compound; symmetry; case; method; remark; result; experiment
Hf2C; Fd-3m; -; DFT (r2SCAN); -; "elastic constant (C11) 206 GPa; elastic constant (C12) 126 GPa; elastic constant (C44) 122 GPa"; -
β-copper tetraborate; -; B-site Si (Si_B) (site 2 of 2), 1 out of 16; DFT-PBEsol; -; "net spin moment of the cell 3 μB; largest spin moment on one atom 0.553 μB"; -
ZrOTe; P4/nmm; -; HSE06 + SOC; -; "undoped Seebeck coefficient (600 K) 406 μV/K; undoped Seebeck coefficient (900 K) 310 μV/K"; -
cubic zinc monosulfide; -; uniaxial [001] strain of +2%; Stillinger-Weber (force field); -; volume 19.9 Å³ per atom; unstrained ZnS (F-43m): volume 20.51 Å³/atom (diffraction)
barium tetrafluoridobromate(III); I-4; -; DFT (r2SCAN); -; energy of formation -1.86 eV per atom; -
Co2Ti3Si4; C2/m; -; DFT (r2SCAN); -; "field gradient Vzz (Co) 3.71 ×10²¹ V/m²; field gradient's asymmetry (Co) 0.74; quadrupole coupling size (Co) 37.6 MHz; highest NQR line (Co) 7.60 MHz"; -
SrPdZn; P63/mmc; -; DFT (r2SCAN); -; "mean Bader charge (Sr) 1.37 e; mean Bader charge (Pd) -1.20 e; mean Bader charge (Zn) -0.18 e"; -
BiAl2Sb; I-42d; -; r2SCAN and r2SCAN+rVV10; signs depend on the cell's orientation; "electrons' part of the Pockels coefficient (r41) 2.91 pm/V; electrons' part of the Pockels coefficient (r63) 2.91 pm/V"; -